DFT results

La4Au2O (Cmce); DFT (r2SCAN); La 5d contribution to N(EF) in states per eV per La atom 1.09; La 4f contribution to N(EF) in states per eV per La atom 0.11; Au 5d contribution to N(EF) in states per eV per Au atom 0.098; O 2p contribution to N(EF) in states per eV per O atom 0.035
C4H8Cl2CoO2 (C2/c); r²SCAN+rVV10; hole effective mass at 3° from the c axis 19 m₀
ZnGa2GeAs4 (I-42m); G₀W₀@r²SCAN; bandgap calculated with G0W0 1.32 eV
Ta3W2 (C2/m); PET-OMat-S (machine-learned potential); lowest zone-center optical phonon frequency (negative if imaginary) 100.5 cm⁻¹
La2Au3Ga (Pmm2); DFT (r2SCAN); electric field gradient (EFG) Vzz at gallium nuclei 10.5 ×10²¹ V/m²; EFG asymmetry parameter η at the Ga site 0.15; modulus of the gallium nuclear quadrupole coupling e²Qq/h 43.5 MHz; highest ν_NQR(Ga) 21.8 MHz
amorphous Nd2Si2O7/GaN interface; r²SCAN with hybrid band edges (remark: a learned potential made the glass; 4f levels left out); valence-band offset ΔEv (barrier for holes from GaN into Nd2Si2O7) 0.964 eV
HfRhPtIn (I-4m2); DFT (r2SCAN); worst-axis ρ0λ 56.6 ×10⁻¹⁶ Ω m²
rock-salt TmAs; vdW-DF2; volume per atom 25 Å³ per atom; vs lab value: volume 23.28 Å³/atom (diffraction)